Simulation summary

Compound, Symmetry, Method, Result, experiment
BaZn2(AsO4)2, P21/c, DFT-r2SCAN, modulus of rigidity 18.8 GPa; Young's modulus E 50.6 GPa; Poisson's ratio 0.35; theoretical density 4.36 g/cc; bulk modulus B 52.4 GPa; AU 1.4, -
ordered Co3Ga0.5Al0.5B3, Cmcm, DFT-r2SCAN, modulus of rigidity 107 GPa; Young's modulus E 276 GPa, -
Ca2Ni3AuGe4, P-4m2, DFT-r2SCAN, modulus of rigidity 39.6 GPa; Young's modulus E 105 GPa; Poisson's ratio 0.33; theoretical density 7.26 g/cc; bulk modulus B 103 GPa; AU 0.46, -
Ca2Al2O5, Fmmm, DFT-r2SCAN, modulus of rigidity 76.3 GPa; Young's modulus E 195 GPa; Poisson's ratio 0.28; theoretical density 3.47 g/cc; bulk modulus B 144 GPa; AU 0.61, Ca2Al2O5 (Ima2): density = 3.481 g/cm³ (X-ray density)
Co2B6O9ClF2(NO3), P3, r2SCAN+U+rVV10, modulus of rigidity 33 GPa; Young's modulus E 85 GPa, -
YNi4Sn, F-43m, DFT-r2SCAN, modulus of rigidity 48.9 GPa; Young's modulus E 132 GPa; Poisson's ratio 0.35; theoretical density 8.58 g/cc; bulk modulus B 149 GPa; AU 0.16, -
Ba7Ca2Mn5O20, R-3m, r2SCAN+U, modulus of rigidity 47.8 GPa; Young's modulus E 123 GPa; Poisson's ratio 0.28; theoretical density 5.40 g/cc; bulk modulus B 95.0 GPa; AU 0.25, -
Mg2Au4AlSn, R-3m, DFT-r2SCAN, modulus of rigidity 14.2 GPa; Young's modulus E 40.5 GPa; Poisson's ratio 0.43; theoretical density 11.3 g/cc; bulk modulus B 90.0 GPa; AU 10, -
C2H6ON2, P2_1/c, r2SCAN+rVV10, modulus of rigidity 9 GPa; Young's modulus E 23 GPa, -
YRhB4, Pbam, DFT-r2SCAN, modulus of rigidity 157 GPa; Young's modulus E 380 GPa; Poisson's ratio 0.21; theoretical density 6.38 g/cc; bulk modulus B 220 GPa; AU 0.24, -
NbCuZnAl, Pmmm, DFT-r2SCAN, modulus of rigidity 82.8 GPa; Young's modulus E 209 GPa; Poisson's ratio 0.26; theoretical density 7.08 g/cc; bulk modulus B 146 GPa; AU 0.35, -
Ti5Ta2Nb4, C2/m, DFT-r2SCAN, modulus of rigidity 29.7 GPa; Young's modulus E 82.9 GPa; Poisson's ratio 0.40; theoretical density 8.28 g/cc; bulk modulus B 132 GPa; AU 0.13, -
La5InTe4, I4/m, r2SCAN+rVV10, modulus of rigidity 28.4 GPa; Young's modulus E 72.9 GPa; Poisson's ratio 0.28; theoretical density 6.41 g/cc; bulk modulus B 55.8 GPa; AU 3.0, -
Rb3ScSb2Te6, C2/m, r2SCAN+rVV10, modulus of rigidity 18.7 GPa; Young's modulus E 46.8 GPa; Poisson's ratio 0.25; theoretical density 5.06 g/cc; bulk modulus B 31.8 GPa; AU 1.3, -
Pt8Sn, I4/mmm, DFT-r2SCAN, modulus of rigidity 57 GPa; Young's modulus E 160 GPa, -
2H delafossite AgAlO2, -, DFT-r2SCAN, modulus of rigidity 64 GPa; Young's modulus E 171 GPa, -
RbBaTaS4, Pnma, r2SCAN+rVV10, modulus of rigidity 11.6 GPa; Young's modulus E 30.8 GPa; Poisson's ratio 0.33; theoretical density 4.33 g/cc; bulk modulus B 29.6 GPa; AU 3.5, -
Sc5AsS4, Immm, DFT-r2SCAN, modulus of rigidity 60 GPa; Young's modulus E 151 GPa, -
ordered Hf0.2Ti0.8N, I4/mmm, DFT-r2SCAN, modulus of rigidity 190 GPa; Young's modulus E 465 GPa, "Hf0.2Ti0.8N (alloy, Fm-3m): Young's modulus = 447 GPa (film, Berkovich nanoindentation)"
TiV2, I4/mmm, DFT-r2SCAN, modulus of rigidity 52 GPa; Young's modulus E 136 GPa, -
Zr4Rh3Pd, Pm, DFT-r2SCAN, modulus of rigidity 34.6 GPa; Young's modulus E 96.5 GPa; Poisson's ratio 0.39; theoretical density 8.84 g/cc; bulk modulus B 143 GPa; AU 1.8, -
Ta4Au2CN, P-3m1, DFT-r2SCAN, modulus of rigidity 94.8 GPa; Young's modulus E 251 GPa; Poisson's ratio 0.32; theoretical density 16.2 g/cc; bulk modulus B 236 GPa; AU 0.02, -
HfTiInN, P-3m1, DFT-r2SCAN, modulus of rigidity 100 GPa; Young's modulus E 246 GPa; Poisson's ratio 0.23; theoretical density 9.46 g/cc; bulk modulus B 151 GPa; AU 0.02, -
LuNb4Se8, P6_3/mmc, r2SCAN+rVV10, modulus of rigidity 45 GPa; Young's modulus E 111 GPa, -